the gadolinium titanium oxide GdTi2O5 (Pbam) was studied in r2SCAN+U and HSE06, where its εs equals 19.5. Within r2SCANh, CdAg2SiSe4 (I-42m) is found to have an εs of 9.6. Within r2SCAN meta-GGA, La4SrSi3O13 (P63) is found to have an εs of 15.4. CoLa2GeO6 (P21/c) was studied in r2SCAN+U and HSE06, where its εs equals 22.8. Within DFT (PBEsol), CsHS (I4/m) is found to have an εs of 9.0. the barium gallium aluminum sulfide BaGaAlS4 (P4/nbm) was studied in r2SCAN and r2SCAN+rVV10, where its εs equals 7.8. Experiment gives CuB2O4 (I-42d) a static permittivity of 5.3 (tetragonal, ceramic, 293 K, terahertz time domain spectroscopy). copper metaborate CuB2O4 was studied in B3LYP, where its εs equals 6.1. the chromium titanium oxide CrTiO3 (P1) was studied in r2SCAN+U and HSE06, where its εs equals 14.3. C18H6Mg3O12 (R-3) was studied in r2SCAN and r2SCAN+rVV10, where its εs equals 5.3. Cs2W3O12Te (P63) was studied in HSEsol, where its εs equals 21.5. Within DFT (PBEsol), Ag2AlGaS4 (I-42m) (remark: doubtful) is found to have an εs of 9.2. the potassium plutonium chloride K2PuCl6 (P-1) was studied in r2SCAN+rVV10 and HSE06, where its εs equals 6.2.